* rhombohedral Na4Y3PaSe8 in R-3m: r2SCAN+rVV10 volume per atom 25 Å³/atom
* KTP-type RbTiPO5, under 2.5 GPa: r2SCAN volume per atom 14 Å³/atom [lab value: RbTiPO5 (Pna21) at ambient pressure: volume = 13.91 Å³/atom (293 K, diffraction)]
* hexagonal Sc3PdGa3Si2 in P-62m: r2SCAN volume per atom 17 Å³/atom
* tetragonal LaCr2Ge2C in P4/mmm: HSE06 volume per atom 16 Å³/atom